compound; symmetry; theory; remark; formation enthalpy [eV per atom]; measured
ordered InP0.5Sb0.5; R3m; PBEsol; -; -0.08; -
CeCo4B; P6/mmm; r2SCAN; -; -0.19; -
ZrTe5; Cmcm; r2SCAN+D4; -; -0.58; -
Mn2O5As; C2/c; r2SCAN; -; -1.75; -
IrMgLaSi2; P4/nmm; PBE; -; -0.76; -
CdPbSnSe3; P3m1; LAK; -; -0.57; -
RbCs2I3; P-3m1; HSEsol; -; -1.67; -
demicheleite-(Br) (BiSBr); Pnma; r2SCAN+D4; -; -0.65; formation enthalpy = -168.2 kJ/mol (powder, 298 K, decomposition pressure measurements)
Al2Ni2Mg3O8; C2/m; PBEsol; -; -2.29; -
Al2AsSb; P-4m2; PBEsol; -; -0.25; -
RbYTe2O6; Pnma; r2SCAN; -; -2.04; -
MoSiC2; P63mc; PET-OMAD-S (machine-learned potential); -; 0.27; -
InCuAg2; I-4m2; r2SCAN; -; 0.03; -
Na2TeO3; P21/c; r2SCAN+rVV10; -; -1.67; formation enthalpy = -1003 kJ/mol
GaCu; P4/mmm; r2SCAN; -; 0.00; -
Mn3Fe4Pt6Al7; P4mm; r2SCAN; -; -0.62; -
TiGeO4; Cmcm; r2SCAN; -; -2.44; -
TlRb2AsI6; R-3; r2SCAN+rVV10; -; -0.89; -
NbW3Se3Te5; Pm; r2SCAN+D3(BJ); -; -0.36; -
NiEr3Si5; P-62m; r2SCAN; -; -0.60; -
KAsS2; R-3m; WC; doubtful: it includes the strain energy of another functional's geometry; -0.60; -
InAl5P2As3Sb; Cm; r2SCAN; -; -0.52; -
hexagonal LaKF4; P-6; r2SCAN; -; -4.02; -
Cu2AgTlS2; C2/m; r2SCAN+rVV10; -; -0.26; -